First-principles data

Crystal; Symmetry; Case; Functional; Remark; Volume per atom [Å^3/atom]; experiment
UCs2Br2Cl4; I4/mmm, No. 139; -; r2SCAN+U; -; 36.2; -
Ni5Co; Amm2, No. 38; -; r²SCAN; -; 10.5; -
NpSe2S; P21/m; -; r2SCAN+rVV10; -; 25.6; -
Ni4Co5WMo2; Pmm2, No. 25; -; SevenNet-0 (machine-learned potential); -; 11.8; -
Y4BSeS2; Cmmm, No. 65; -; HSEsol; -; 20.9; -
Li2CaNb2O7; I4/mmm; -; WC; -; 11.6; -
tin monoxide; Cmce, No. 64; -; LDA; doubtful: it relaxed to a cell whose proportions differ from the given one's by over 8%; 16.3; SnO (P4/nmm): volume 18.13 Å³/atom (296 K, diffraction)
Fe3Ti3AsP2; P-62m, No. 189; -; GGA-PBEsol; -; 12.4; -
Ga2SrB2O7; Cmcm, No. 63; -; r²SCAN; -; 11.7; volume 11.67 Å³/atom (diffraction)
NiNdSi2; Cmcm, No. 63; -; r²SCAN; -; 17.2; -
BiCaBaBr; R-3m, No. 166; ε_[1-100] = -4.5%, uniaxial; GGA-PBEsol; -; 37.7; -
eta-manganese(II) nitride; -; ε_[001] = -2.4%, uniaxial; r²SCAN; -; 10.4; -